Calculated properties

Calculations on SrGeBr6 (space group Fm-3m) with evGW0@r²SCAN yield a computed band gap of 3.02 eV.
With r²SCAN+rVV10, we obtain for Fd-3m ZnAl2S4(111) on R-3m Th3N4(0001) an ideal work of separation of 1.81 J m⁻², a shortest interfacial contact distance of 1.79 Å and a dipole-induced potential shift at the interface of 0.56 eV.
Calculations on lead oxide (PbO) (space group Pnma) with r²SCAN+rVV10 yield a computed spin-orbit-corrected direct band-gap energy of 2.16 eV. Experimentally, PbO (P4/nmm) has a smallest direct gap of 2.84 eV (300 K, optical absorption).
Calculations on intermetallic Sc5PdAl4 (space group P4/mmm) with DFT-r2SCAN yield a width of the energy range where the principal components of Re ε differ in sign of 0.00 eV and a mean ε2 over 800–2500 nm (interband only, no Drude term) of 28.
Calculations on cesium uranium oxide (Cs2UO4) (space group Cmmm) (+3% [100] uniaxial strain) with DFT-HSE06 yield a computed min. direct gap of 4.018 eV, a strain energy of 1.309 meV/atom and a uniaxial stress σ (positive in tension) of 0.515 GPa.
Calculations on intermetallic Sr5Cd4In (space group P4/mmm) with DFT-r2SCAN yield a 4d-projected local density of states at the Fermi level per eV per strontium atom of 0.72, a 4d-projected local density of states at the Fermi level per eV per cadmium atom of 0.006, a 5s-projected local density of states at the Fermi level per eV per indium atom of 0.039 and a 5p-projected local density of states at the Fermi level per eV per indium atom of 0.66.
Calculations on dysprosium rhenium oxide (Dy2ReO5) (space group I4/m) with DFT-r2SCAN yield an energy separation to the next conduction band of 0.04 eV, a hole effective mass of 3.3 m_0, a hole DOS effective mass of 14 m_0 and a N_v at room temperature of 1.3e+21 per cm³.
With DFT-r2SCAN, we obtain for CaPdAs2 (space group Cmcm) a second-order elastic constant C11 of 89.9 GPa, a second-order elastic constant C12 of 69.6 GPa, a second-order elastic constant C13 of 47.1 GPa, a second-order elastic constant C22 of 131 GPa, a second-order elastic constant C23 of 75.6 GPa and a second-order elastic constant C33 of 139 GPa.